Experimental results

Experiments find that Bi2W2O9 (Pbcn, Z = 4, 298 K, diffraction) has a cell volume of 698 Å³.